Calculated properties

PdIrTe4 (palladium iridium telluride) in P2/m, monoclinic
functional: r2SCAN+rVV10
cell volume per atom: 24.6 Å³ per atom

FrOsF6 (francium osmium fluoride) in R-3m, rhombohedral, +1% biaxial strain in the (10-10) plane
functional: PBEsol
cell volume per atom: 20.0 Å³ per atom

SnO2 (tin oxide) in C2/m, monoclinic
functional: HSE06
cell volume per atom: 14.0 Å³ per atom
measured: SnO2 (P42/mnm): volume = 11.97 Å³/atom (diffraction)

InAlP2 (indium aluminum phosphide) in P-4m2, tetragonal, at 2 GPa
functional: GFN1-xTB (tight binding)
cell volume per atom: 23.1 Å³ per atom

YbCrSb3 (ytterbium chromium antimonide) in Pbcm, orthorhombic
functional: r2SCAN
cell volume per atom: 24.4 Å³ per atom
measured: volume = 23.88 Å³/atom (295 K, diffraction)

Cu(AsF6)2 in P-1, triclinic
functional: r2SCAN+rVV10
cell volume per atom: 11.7 Å³ per atom

LuHfTaN4 (lutetium hafnium tantalum nitride) in Cmc2_1, orthorhombic
functional: r2SCAN
cell volume per atom: 11.9 Å³ per atom

Ti3CBi in Pm-3m, cubic
functional: r2SCAN+rVV10
cell volume per atom: 15.7 Å³ per atom

post-aragonite CaCO3
functional: PBEsol
cell volume per atom: 10.4 Å³ per atom
measured: CaCO3 (R-3c): volume = 12.14 Å³/atom (diffraction)

anti-K2NiF4-type Ba4Bi2O
functional: vdW-DF3-opt1
cell volume per atom: 36.3 Å³ per atom

Ta4Nb2C3 (tantalum niobium carbide) in P3m1, trigonal
functional: HISS+SOC
cell volume per atom: 13.7 Å³ per atom

chalcopyrite MgSiAs2 in I-42d, tetragonal
functional: r2SCAN
cell volume per atom: 23.4 Å³ per atom

Mn3Pt12Cu in P4/mmm
functional: HSE06
cell volume per atom: 14.9 Å³ per atom

BaSrCuO2Se in I4/mmm
functional: r2SCAN+SOC
cell volume per atom: 19.0 Å³ per atom

Y4Mg3 in I4/mmm
functional: r2SCAN
cell volume per atom: 29.0 Å³ per atom

Y2Pd4SnSi3 (yttrium palladium tin silicide) in Amm2, orthorhombic
functional: optB88-vdW
cell volume per atom: 18.5 Å³ per atom

NiAgSn2 in P21/m
functional: HSE06
cell volume per atom: 19.2 Å³ per atom

Mg11Zn(NO3)2(OH)14F8 in P1, triclinic
functional: r2SCAN+rVV10
cell volume per atom: 9.7 Å³ per atom

Sr4HfO6 (strontium hafnium oxide) in R-3c, rhombohedral
functional: r2SCAN
cell volume per atom: 15.7 Å³ per atom

CdMgS2 in P4/mmm
functional: r2SCAN
cell volume per atom: 19.1 Å³ per atom

ScWRe2C3 (scandium tungsten rhenium carbide) in P3m1, trigonal
functional: r2SCAN
cell volume per atom: 11.2 Å³ per atom

AlIn3P3Sb in Pm
functional: PBEsol
cell volume per atom: 26.0 Å³ per atom

Ba2ZnZrS5 (barium zinc zirconium sulfide) in I4/mmm, tetragonal
functional: r2SCAN
cell volume per atom: 28.6 Å³ per atom

CdNiC2O6 in R-3, rhombohedral
functional: SevenNet-0 (machine-learned potential)
cell volume per atom: 10.6 Å³ per atom

SnCuP (tin copper phosphide) in P-62m, hexagonal
functional: PBEsol
cell volume per atom: 17.3 Å³ per atom

Ga3AlN4 (gallium aluminum nitride) in Cmcm, orthorhombic
functional: HSE06
cell volume per atom: 11.6 Å³ per atom

CO2 in P4_2/mnm, tetragonal, at 2 GPa
functional: SevenNet-l3i5+D3(BJ) (machine-learned potential)
cell volume per atom: 12.5 Å³ per atom
measured: CO2 (Pa-3) at ambient pressure: volume = 14.82 Å³/atom (150 K, diffraction)

Hg4Br (mercury bromide) in C2/m, monoclinic
functional: r2SCAN+rVV10
cell volume per atom: 26.9 Å³ per atom

magnetite (Fe3O4), +1.5% uniaxial strain along [001]
functional: PBEsol
remark: doubtful
cell volume per atom: 9.3 Å³ per atom
measured: unstrained Fe3O4 (Fd-3m): volume = 10.54 Å³/atom (12 K, diffraction)

KBrF6 in R-3m, rhombohedral
functional: HSE06
cell volume per atom: 16.0 Å³ per atom

CdHgSn2Se2 (cadmium mercury tin selenide) in Pccm, orthorhombic, 1 + 1 superlattice
functional: PBEsol
cell volume per atom: 25.4 Å³ per atom

Pt2Se3Te in P3m1, trigonal
functional: HSE06+D3(BJ)
cell volume per atom: 19.9 Å³ per atom